crystal & space group & system & theory & remark & result & experiment \\
\hline
CrTaO4 & C2/m & - & r²SCAN+SOC & - & orbital moments (spins along b, Cr) -0.037 μB & - \\
BaLaAuTeSe2 & Cmcm & - & DFT-HSE06 & - & electronic permittivity 6.92; refractive index 2.63; birefringence 0.230; reflectance below the gap 0.202; electronic polarisability 29.3 Å³ per formula unit & - \\
Ti3Pt2Au & P4/mmm & - & DFT-r2SCAN & - & nearest neighbours (Ti–Pt) 2.77 Å; nearest neighbours (Au–Au) 2.84 Å & - \\
Rh2(SeO3)3 & P63/m & - & DFT-r2SCAN & - & elastic constant (C11) 55.6 GPa; elastic constant (C12) 25.7 GPa; elastic constant (C13) 27.1 GPa; elastic constant (C33) 114 GPa; elastic constant (C44) 30.5 GPa & - \\
Pd3AgZn12 & P4/mmm & - & DFT-r2SCAN & - & width of hyperbolic range 0.00 eV; mean interband ε2 from 800 to 2500 nm 14 & - \\
Sc3Zn2In4 & C2/m & - & DFT-r2SCAN & - & nearest neighbours (Zn–In) 2.62 Å; nearest neighbours (Sc–In) 3.09 Å & - \\
ZnLa2 & Cmcm & - & DFT-r2SCAN & - & formation energy -0.22 eV/atom & - \\
CoPt & Amm2 & - & EAM (force field) & - & lowest optical phonon at the zone centre (negative if imaginary) 93.55 cm⁻¹ & - \\
D019 Fe3Ge & P63/mmc & point defect Cu(Ge), 1 out of 6 & DFT-r2SCAN & - & lattice constant a 5.168 Å; lattice constant c 4.211 Å; mean distance from the doped site to its 12 nearest neighbours 2.576 Å; change in volume per atom -0.524 % & - \\
rocksalt CsF & Fm-3m & ε = +1.6% along [001], all other strain components zero & GW (G0W0 from PBE) & - & calculated smallest direct gap 8.520 eV & - \\
CaMg2ZnF8 & Cmmm & electrons as charge carriers & r²SCAN+SOC & - & Seebeck coefficient at 900 K (doping 1e+18 per cm³) -562 μV/K; Seebeck coefficient at 900 K (doping 1e+19 per cm³) -365 μV/K; Seebeck coefficient at 900 K (doping 1e+20 per cm³) -178 μV/K & - \\
Fr2AsCl5 & I4mm & - & r²SCAN+rVV10 & - & energy above hull 40 meV/atom; density 4.15 g/cm³; formation energy with spin-orbit coupling -1.623 eV/atom & - \\
amorphous Al65Si22B13 oxynitride with 5% N & - & - & r²SCAN+rVV10 & a learned potential made the glass & density 2.831 g/cm³; Young's modulus 119.715 GPa; mean coordination of the cations 4.203; mean bond length 1.735 Å; formation energy -2.935 eV/atom & - \\
(NH4)2SO4 & Pnma & - & r²SCAN+rVV10 & - & formation energy -0.91 eV/atom & formation enthalpy = -1180 kJ/mol \\
Ba2MoO5 & Pna21 & point defect V(Mo)^{×}, Mo-rich & DFT-r2SCAN & - & change of net moment 0.0 μB & - \\
KSb2(PO4)(SO4)2 & P-1 & - & DFT-HSE06 & - & electronic permittivity 2.93; refractive index 1.71; birefringence 0.119; reflectance below the gap 0.069; electronic polarisability 24.0 Å³ per formula unit & - \\
CuScOTe & P4/nmm & - & DFT-r2SCAN & - & rms displacement at 298 K (Cu, c) 0.120 Å; rms displacement at 298 K (Cu, perpendicular to c) 0.133 Å; rms displacement at 298 K (Sc, c) 0.093 Å; rms displacement at 298 K (Sc, perpendicular to c) 0.083 Å; rms displacement at 298 K (O, c) 0.096 Å; rms displacement at 298 K (O, perpendicular to c) 0.077 Å & - \\
MgCuP & Pnma & point defect Li(Mg) & DFT-HSE06 & - & transition level above valence band (0/-1) 0.01 eV; transition level below conduction band (0/-1) 0.48 eV & - \\
strontium metaniobate (010) (P21/c) deposited on zinc selenide (110) (F-43m) & - & - & r²SCAN+rVV10 & - & work of separation 0.503 J/m²; shortest distance across 2.04 Å; interface dipole -0.865 eV & - \\
(HfO2)0.388(ZrO2)0.362(La2O3)0.131(Nb2O5)0.119 glass & - & - & r²SCAN+rVV10 & a learned potential made the glass & density 6.58 g/cm³ & - \\
TaVO4 & Cmmm & - & r²SCAN+U & - & mean electron effective mass 0.84 m_e & - \\
ScMnCo4Al2 & R-3m & (01-15) face & DFT-r2SCAN & - & surface energy 2.20 J/m2 & - \\
amorphous Si51Al38P11 oxide & - & - & r²SCAN with HSE06's shift & a learned potential made the glass & calculated Tauc gap 6.647 eV; refractive index at 633 nm 1.536 & - \\
Na4NbO5 & C2/c & - & DFT-r2SCAN & - & volume 12.7 Å³/atom & - \\
half-Heusler DyNiBi & - & (111) face, Bi-terminated, with Ni beneath, from the bulk band edges & DFT-r2SCAN & 4f levels left out & surface electron affinity 4.42 eV & - \\
La2ScRh4Sn3 & P-4m2 & - & DFT-r2SCAN & - & resistivity times mean free path along worst axis 32.8 ×10⁻¹⁶ Ω m² & - \\
W2O2Te3Se4Cl8 & Cc & - & DFT-HSE06 & - & sizes of the largest moments within atomic spheres (W) 0.33 μB & - \\
TeSe4 & Cc & electrons as charge carriers & r²SCAN+SOC & The undoped crystal's own electrons and holes change the coefficient by 10 μV/K or more up to 10¹⁸ per cm³ at 600 K and up to 10¹⁹ at 900 K, and the second set's often at heavier doping and lower temperature too. Those values, of which some even have their sign reversed, hang on the gap, and on giving electrons and holes the same relaxation time. r2SCAN usually makes a gap too narrow. HSE06 gives these bands a gap of 1.09 eV & Seebeck coefficient at 900 K (doping 1e+19 per cm³) -275 μV/K; Seebeck coefficient at 900 K (doping 1e+20 per cm³) -326 μV/K; Seebeck coefficient at 900 K (doping 1e+21 per cm³) -136 μV/K & - \\
In2Ga2S3Se & R3m & -1% isotropic strain within the (0001) plane & HSE06+D3(BJ) & - & lowest optical phonon at the zone centre (negative if imaginary) 23.93 cm⁻¹ & - \\
LiAlSbS4 & Imma & - & DFT-r2SCAN & - & states at Fermi level with spin-orbit coupling 0.24 per eV per atom & - \\
Pd4NiCuSn2 & Pmmm & sheared by +1.5% between the [010] and [001] axes & DFT-HSE06 & - & calculated band gap 0.00 eV & - \\
LiUN2 & I41/amd & (103) face, U-terminated, with N beneath & DFT-r2SCAN & - & surface energy 1.22 J/m2 & - \\